{"formula": "AgErS2", "sg": "R-3m", "xc": "HSEsol", "remark": "doubtful", "calculated band gap [eV]": 2.83}
{"formula": "LiNbO3-type ZnTiO3", "sg": "R3c", "xc": "r2SCANh", "calculated band gap [eV]": 4.24, "measured": "ZnTiO3 (R-3): band gap = 3.1 eV"}
{"formula": "CdBiSbTe", "sg": "R3m", "xc": "LDA", "remark": "doubtful: the gap is so narrow that the bands may be crossed or inverted", "calculated band gap [eV]": 0.06}
{"formula": "silver copper sulfide", "sg": "P6_3/mmc", "case": "using the NaCuS cell parameters", "xc": "HSE06", "calculated band gap [eV]": 0.00, "measured": "unstrained AgCuS (room-temperature orthorhombic (beta), Cmc21): band gap = 0.9 eV (optical diffuse reflectance)"}
{"formula": "BaPbUCoO6", "sg": "I-4m2", "xc": "PBEsol+SOC", "remark": "doubtful: the gap is so narrow that the bands may be crossed or inverted", "calculated band gap [eV]": 0.10}
{"formula": "Sn2GeSeTe2", "sg": "P3m1", "xc": "HSE12s", "calculated band gap [eV]": 0.52}
{"formula": "Cs2CeCd3F12", "sg": "R-3m", "xc": "HSE06", "calculated band gap [eV]": 2.96}
{"formula": "V3Mn", "sg": "R-3m", "xc": "r2SCAN", "calculated band gap [eV]": 0.00}
{"formula": "BaZnSi3", "sg": "I4mm", "xc": "WC", "calculated band gap [eV]": 0.00}
{"formula": "Ba3InIr2O9", "sg": "P6_3/mmc", "xc": "HSE06", "calculated band gap [eV]": 0.00}
{"formula": "KNdCdCl6", "sg": "P-31c", "xc": "HSE06", "remark": "4f levels left out", "calculated band gap [eV]": 5.74}
{"formula": "K3Tl3SnO8", "sg": "R-3m", "xc": "HSE06", "calculated band gap [eV]": 2.30}
{"formula": "BaSbTe2F", "sg": "C2/m", "xc": "HSE06+D3(BJ)", "calculated band gap [eV]": 0.55}
{"formula": "TiCr2Te2S4", "sg": "Cm", "xc": "HISS", "calculated band gap [eV]": 0.00}
{"formula": "Sr2Mg2Ag2Si3Ge", "sg": "C2", "xc": "HSE03", "calculated band gap [eV]": 0.00}
{"formula": "Pr2Mn3Sb4S12", "sg": "P-1", "xc": "HSE06", "remark": "4f levels left out", "calculated band gap [eV]": 1.77}
{"formula": "K2AgSnF8", "sg": "P-1", "xc": "HSE06", "calculated band gap [eV]": 3.02}
{"formula": "In4NAsSb2", "sg": "P3m1", "xc": "r2SCAN", "calculated band gap [eV]": 0.00}
{"formula": "Zr8HfTiGa2", "sg": "I4/mmm", "xc": "HISS", "calculated band gap [eV]": 0.00}
{"formula": "TlCrPuO6", "sg": "P-31c", "xc": "r2SCAN+U", "calculated band gap [eV]": 0.80}
{"formula": "LaGaSnGe", "sg": "Pmmm", "xc": "r2SCAN", "calculated band gap [eV]": 0.00}
{"formula": "Zn0.743Pb0.257Te", "sg": "F-43m", "case": "randomly mixed alloy", "xc": "HSE06", "remark": "The cell didn't keep the structure that is given, since its atoms moved up to 1.6 Å from their sites and it was strained by 7%, so its values are those of a distorted form", "calculated band gap [eV]": 1.56}
{"formula": "TiSi2-type RuAl2", "xc": "r2SCAN", "calculated band gap [eV]": 0.17, "measured": "band gap = 0.3 eV (polycrystal, 95% dense, Arrhenius fit of resistivity above 500 K)"}
{"formula": "Na2PuSn3Se6", "sg": "C2/m", "xc": "HSE06", "remark": "HSE06 closes the semilocal gap, though in our runs on magnetic salts it nearly always widened so narrow a gap, so its electrons may have settled in another state", "calculated band gap [eV]": 0.00}